Calculated properties

compound & symmetry & system & theory & remark & result & expt. \\
\hline
tetragonal YHf4Fe5 & P4/mmm & - & r2SCAN+rVV10 & - & N(E) within ~0.2 eV of EF 0.240 states/eV per atom & - \\
tetragonal La2Zn2AsSbO2 & P4mm & (001) biaxial strain, ε = +1.6% & r2SCAN & - & volume 20.6 Å³ per atom & - \\
trigonal DyH3 & P-3c1 & - & r2SCAN + spin-orbit coupling & The undoped crystal's own electrons and holes change the coefficient by 10 μV/K or more up to 10¹⁹ per cm³ at 300 K, up to 10¹⁹ at 600 K and up to 10²⁰ at 900 K, and the second set's often at heavier doping and lower temperature too. Those values hang on the gap, and on giving electrons and holes the same relaxation time. r2SCAN can close a real gap. In the DFT code and without spin-orbit coupling, HSE06 gives these bands a gap of 0.22 eV & undoped electrical conductivity over relaxation time along the a axis at room temperature 1.3 ×10¹⁸ per Ω m s; undoped electrical conductivity over relaxation time along the a axis at 600 K 2.6 ×10¹⁸ per Ω m s; undoped electrical conductivity over relaxation time along the a axis at 900 K 4.3 ×10¹⁸ per Ω m s; σc/τ (undoped, 300 K) 1.3 ×10¹⁸ per Ω m s; σc/τ (undoped, 600 K) 2.7 ×10¹⁸ per Ω m s; σc/τ (undoped, 900 K) 4.4 ×10¹⁸ per Ω m s & - \\
D019 Co3Pt & P63/mmc & - & r2SCAN & - & Co root mean square displacement (1D RMSD) at 298 K 0.065 Å; Pt root mean square displacement (1D RMSD) at 298 K 0.060 Å & - \\
trigonal Se & P3121 & substitutional Be, 11.1% Be-doped & HSE06+D3(BJ) & - & computed HOMO-LUMO energy gap ΔEHL 0.000 eV & - \\
monoclinic Ag3(PF6)Br2 & C2/m & - & r2SCAN + spin-orbit coupling & - & magnitude of the valence-band spin splitting 0.00 meV; spin-splitting coefficient αVB 0.00 eV Å; spin splitting of the conduction band 0.00 meV; spin-splitting coefficient αCB 0.00 eV Å & - \\
YIrIn & P-62m & - & r2SCAN & metallic, and in good metals electrons carry most of the heat & B/G ratio 3.08; longitudinal acoustic velocity 4.07 km/s; sound velocity vT (shear mode) 1.94 km/s; Debye velocity 2.18 km/s; Debye temperature (ΘD) 234 K; minimum lattice thermal conductivity κ_min 0.58 W/m-K & - \\
tetragonal Hf2TiPtN & P4/mmm & - & r2SCAN & - & electron occupation of the 5d subshell per hafnium atom 2.8; Hf 5d-band center vs. EF (occupied states) -2.90 eV; electron occupation of the 3d subshell per titanium atom 2.7; Ti 3d-band center vs. EF (occupied states) -2.15 eV; electron occupation of the 5d subshell per platinum atom 8.8; Pt 5d-band center vs. EF (occupied states) -3.71 eV & - \\
rhombohedral Co2UN2 & R-3m & - & r2SCAN & - & maximum local magnetic moment 2.04 μ_B; net magnetization 0.78 T; spin polarization ratio at the Fermi energy (absolute value) 6 %; energy by which FM order is favored over the best competing order 15 meV per magnetic atom & - \\
LiBaP & P63/mmc & - & HSE06 + spin-orbit coupling & - & intrinsic Saa(900 K) -271 uV/K; intrinsic Seebeck coefficient along the c axis at 900 K -134 uV/K & - \\
monoclinic La2YCu3O6 & C2/m & - & PBEsol & - & transverse wave speed cT in a polycrystalline solid 2.322 km/s; ΘD (elastic) 305.0 K & - \\
VMoO5 & Pnma & - & r2SCAN & the magnetic order is undecided & maximum local magnetic moment 0.55 μ_B; net magnetization 0.13 T; energy by which FM order is favored over the best competing order 1 meV per magnetic atom & VMoO5 (P4/n): ordered moment = 0.41 μB (for V, 2 K, neutron powder diffraction) \\